Formula, Space group, System, Method, Remark, Result, measured
tetragonal SrMg8Pt, "P4/m, #83", -, DFT (r2SCAN), -, E_f -0.14 eV/atom, -
cubic TlCl, "Fm-3m, #225", -, DFT (r2SCAN), -, hole effective mass in the heaviest direction 0.512 mₑ; separation ΔE between the top valence band and the next lower band at the hole band edge 1.80 eV; averaged effective mass of the heavier carrier type (electron or hole) 0.51 mₑ; average effective mass m* of the heavier charge carrier relative to that of the lighter one 1.39, "TlCl (CsCl structure, Pm-3m): hole mass = 0.98 m_e (along perpendicular, polaron mass, X point)"
tetragonal Cu4HfS4, "P-42m, #111", -, HSE06+D3, -, E_f -0.64 eV/atom, -
orthorhombic Sr2ZnP2, "Pmmn, #59", -, hybrid DFT (HSE06), -, calculated energy band gap 1.09 eV, -
"crystal of GaP with magnesium doping of 10^17.7 per cm³, thermally annealed at 500 °C following 700 °C growth at anion share 0.2 under hydrogen at 10^−2 bar", -, -, VASP (PBEsol with hybrid band edges), -, log10 of the free hole concentration p in cm⁻³ 17.33; acceptor ionization energy 0.0392 eV; dopant chemical potential relative to saturation 0.212 eV, -
HgBrCl, Pmmn, -, HSE06+D3, -, magnetic moment per atom 0.00 μ_B/atom, -
rhombohedral La2SeI, "R-3m, #166", -, r2SCAN+rVV10, -, mean atomic volume 31.1 A^3/atom, -
monoclinic Ti4O7, "C2/m, #12", -, r2SCAN+rVV10, -, smallest principal plasma frequency ħω_p 0.82 eV; solar-weighted absorptance of a planar surface 66 %; plasmonic quality factor −ε1/ε2 at 633 nm 0.00; spectral reflectance at 633 nm 32 %; reflectivity difference ΔR between polarisations at λ = 633 nm 27 points; visible light transmission (VLT) at 10 nm film thickness 77 %, -
Rb2SnI6, Fm-3m, -, DFT (PBE), -, mean atomic volume 46.5 A^3/atom, volume = 43.36 Å³/atom (diffraction)
Li2CrO3, Ama2, "double counting: following, kelvin: 600", "PBEsol+DMFT at 600 K, paramagnetic", -, PM-phase electronic gap within DMFT 1.1 eV; maximum persistent local magnetic moment along one axis in the paramagnetic state (DMFT) 2.0 μ_B; largest single-axis instantaneous local moment from dynamical mean-field theory 2.31 μ_B, -
LuN, Fm-3m, -, DFT (PBE), -, mean atomic volume 13.5 A^3/atom, volume = 13.53 Å³/atom (diffraction)
hexagonal NaYGa4, "P-6m2, #187", -, DFT (r2SCAN), -, E_f -0.49 eV/atom, -
orthorhombic K2AgP, "Cmcm, #63", -, DFT (PBEsol), without LO-TO splitting, top zone-centre optical mode 302 cm^-1, -
tetragonal Ca(SCN)2, "P4_2/nmc, #137", -, hybrid DFT (HSE06), -, calculated energy band gap 4.84 eV, -
Mg2Rh3Al2, I4/mmm, -, DFT (r2SCAN), -, E_f -0.88 eV/atom, -
CoC2N2S2, C2/m, "sheet, 1 layer", rVV10, -, energy of cleavage 0.30 J/m2, -